Q: What does DFT (r2SCAN) give for CsHTe·H2O (P1)?
A: The volume is 24.0 Å³/atom.

Experiment gives YNiSb (F-43m) at ambient pressure a volume of 20.96 Å³/atom (diffraction).
Q: What does DFT-PBEsol give for YNiSb (F-43m) (at 3 GPa)?
A: The volume is 20.0 Å³/atom.

Q: What does DFT (r2SCAN) give for NiTcF6 (P42nm)?
A: The density is 4.45 g/cm³ and the cohesive energy is 4.38 eV/atom.

Task: estimate the r2SCAN+rVV10 result for YGaO (Cmcm).
Answer: width of the clear window above the lowest plasmon 0.36 eV, width of the hyperbolic range of photon energy 2.01 eV, chroma C* 12, lightness L* 69, redness a* 5 and yellowness b* 11

In experiments on unstrained Ca2N (R-3m), the plasma energy is 2.78 eV (Drude-Lorentz fit to reflectivity).
Q: What does revPBE give for Ca2N (R-3m) (under biaxial strain of +1.5% in the (0001) plane, other dimensions fixed)?
A: The density of states within about 0.2 eV of the Fermi level is 0.292 states/eV per atom, the mean Fermi velocity is 4.838 10⁵ m/s, the Drude plasma energy (mean over directions) is 2.714 eV, the Drude plasma energy (in the basal plane) is 3.267 eV, the Drude plasma energy (along c) is 0.859 eV and the resistivity times mean free path, ρλ (mean over directions) is 32.87 10⁻¹⁶ Ω m².

Task: estimate the GLLB-SC result for hexagonal BN ((0001) in-plane biaxial strain of -2%) (remark: doubtful).
Answer: hole mass (harmonic mean over directions) 1.487 m_e

Task: estimate the DFT (r2SCAN) result for LaYZn2Si2 (I-4m2) (spin polarization neglected).
Answer: formation energy -0.67 eV/atom

Q: What does hybrid DFT (HSE06) give for Hf(SeO3)2 (P21/c)?
A: The net magnetic moment is 0.00 μB/atom.

Experiment gives ScH2 (Fm-3m) a volume of 9.12 Å³/atom (diffraction).
Q: What does DFT-PBE give for fluorite-type ScH2?
A: The volume is 9.1 Å³/atom.

Task: estimate the hybrid DFT (HSE06) result for LaSc2YO6 (R32).
Answer: calculated smallest direct gap 5.615 eV

Q: What does DFT (LDA) give for Pt2NiCd (C2/m) ((010) in-plane biaxial strain of +0.5%)?
A: The lattice constant a is 9.102 Å, the lattice constant b is 2.756 Å, the lattice constant c is 4.739 Å, the density is 16.04 g/cm³, the mean distance to the nearest neighbour is 2.661 Å and the shortest distance from Pt to its first shell of neighbours is 2.635 Å.

Task: estimate the DFT (r2SCAN) result for Mg3Pd2AuH3 (Pmmm).
Answer: density 7.33 g/cm³, cohesive energy 3.06 eV/atom and states at Fermi level 0.189 per eV per atom

Task: estimate the DFT (r2SCAN) result for LiCaMg (Cmcm).
Answer: volume 28.0 Å³/atom

Task: estimate the anisotropic Eliashberg theory in r2SCAN result for AlB2-type ScB2.
Answer: superconducting temperature by anisotropic Eliashberg theory in r2SCAN 0.2 K

Task: estimate the DFT (r2SCAN) result for SrRhSi3 (I4mm).
Answer: formation energy -0.62 eV/atom

Task: estimate the DFT (LDA) result for B1 YN(110) (slab thickness = 3.5 Å) (remark: doubtful: it includes the strain energy of another functional's geometry).
Answer: surface energy 1.87 J/m2

In the lab, Re (P63/mmc) shows a density of 21 g/cm³ (hexagonal, 293.15 K) and a = 2.761, c = 4.458 Å (hcp, X-ray diffraction).
Task: estimate the DFT-PBEsol result for hexagonal close-packed Re.
Answer: density 21.24 g/cm³, mean distance to the nearest neighbour 2.733 Å, lattice constant a 2.749 Å, lattice constant c 4.450 Å and mean distance from the Re site to its 12 nearest neighbours 2.741 Å

Q: What does DFT (r2SCAN) give for ScCuBe4 (P-6m2)?
A: The phonon-limited resistivity at 300 K is 14.0 μΩ cm.

Q: What does r2SCAN+U give for Cs2NaPbF6 (Fm-3m)?
A: The density is 5.36 g/cm³.

Task: estimate the DFT (r2SCAN) result for TaNbN2 (P-6m2).
Answer: bulk modulus 346 GPa

Task: estimate the DFT (r2SCAN) result for ScCuBe2 (Cmcm).
Answer: density 4.11 g/cm³, cohesive energy 4.00 eV/atom and states at Fermi level 0.53 per eV per atom

Task: estimate the optB86b-vdW result for TlGeIBr2 (Cm).
Answer: formation energy -0.57 eV/atom

Q: What does PW91 give for the (11-20) surface of InGa2PAs2 (P3m1) (4.0 Å film)?
A: The surface electron affinity is 3.66 eV.

Q: What does DFT-PBEsol give for InScN2 (R3m) (lattice parameters set to InAlN2 values)?
A: The calculated band gap is 1.66 eV.

Task: estimate the DFT-PBEsol result for GaSb (P = 2 GPa).
Answer: volume 27.5 Å³/atom

Task: estimate the hybrid DFT (HSE06) result for BaPbTi2O6 (P4mm).
Answer: calculated band gap 3.05 eV

Q: What does hybrid DFT (HSE06) give for CdZnGe2O6 (R3)?
A: The calculated band gap is 3.82 eV.

Task: estimate the DFT-PBE result for Na2LuIO6 (R3).
Answer: density 5.26 g/cm³, energy above competing phases 8 meV/atom and cohesive energy 4.25 eV/atom

Measurements on PbI2 (P-3m1) find a density of 6.2 g/cm³ (300 K) and a cohesive energy of 1.97 eV per atom.
Task: estimate the DFT-PBE result for PbI2 (I4/mcm).
Answer: density 6.55 g/cm³, energy above competing phases 183 meV/atom and cohesive energy 2.35 eV/atom

Task: estimate the DFT (r2SCAN) result for HfFeCo4Sn2 (R-3m).
Answer: density 10.34 g/cm³, energy above competing phases 68 meV/atom, cohesive energy 4.74 eV/atom and states at Fermi level 0.20 per eV per atom

Task: estimate the DFT (LDA) result for Y2C (R-3m) (+3% biaxial strain in the (0001) plane).
Answer: density of states within about 0.2 eV of the Fermi level 1.042 states/eV per atom, mean Fermi velocity 2.012 10⁵ m/s, energy relative to the unstrained cell 23.62 meV/atom and mean in-plane stress, positive in tension 5.329 GPa

As measured, LiGaI3 (P21/m) has a volume of 34.32 Å³/atom (diffraction).
Q: What does r2SCAN+rVV10 give for LiGaI3 (P-31m)?
A: The volume is 34.4 Å³/atom.